Simulation summary

formula & space group & case & functional & remark & result & measured \\
\hline
cubic Na$_{2}$S & - & under 8 GPa pressure & GLLB-SC & - & calculated band gap 6.42 eV & - \\
Hg$_{2}$MgNa & Fm$\bar{3}$m, No. 225 & - & phonons alone in r2SCAN, at 300 K & - & r2SCAN electron mean free path at room temperature 7.7 nm & - \\
hexagonal La$_{2}$O$_{3}$ & - & under 6 GPa pressure & PET-OMAD-S (machine-learned potential) & doubtful: it relaxed to a cell whose proportions differ from the given one's by over 8%; without LO-TO splitting & top zone-centre optical mode 431 cm⁻¹ & La2O3 (P-3m1) at ambient pressure: highest zone-centre phonon = 408 cm⁻¹ (single crystal, Raman spectroscopy) \\
Janus SnSSe & P3m1 & sheet, 1 layer & DFT-LDA & - & cleavage energy E$_{cl}$ 0.20 J/m^2 & - \\
Na$_{4}$SiSe$_{4}$ & P$\bar{4}$2$_{1}$c, No. 114 & - & GGA-PBE & - & formation energy -0.96 eV per atom & - \\
InTe & R3m, No. 160 & isolated sheet, number of layers: 1 & vdW-DF & - & cleavage energy E$_{cl}$ 0.22 J/m^2 & - \\
SnMg$_{2}$SiP$_{4}$ & I$\bar{4}$, No. 82 & - & HSE06 with spin-orbit coupling & - & calculated band gap 2.32 eV & - \\
Ti$_{2}$ZrHfO$_{8}$ & P2, No. 3 & - & GGA-PBEsol & - & ε$_{∞}$ (isotropic average) 5.357; n$_{∞}$ (orientational average) 2.314 & - \\
Li4Zn2GeSi & P-6m2 & - & r²SCAN & - & V/N 15.9 Å³/atom & - \\
PbCdSe$_{2}$ & P$\bar{4}$m2, No. 115 & - & GGA-PBEsol & - & V/N 33.3 Å³/atom & - \\
TlPdNd & P$\bar{6}$2m, No. 189 & - & r²SCAN & - & ρ 10.69 g/cm³; energy relative to the most stable decomposition products -34 meV per atom; density of states at the Fermi level 0.70 per eV per atom & - \\
CdPd$_{2}$Ca$_{2}$ & P4/mbm, No. 127 & non-spin-polarized & r2SCAN+rVV10 & - & ρ 6.10 g/cm³; cohesive energy per atom 3.54 eV per atom; density of states at the Fermi level 0.398 per eV per atom & - \\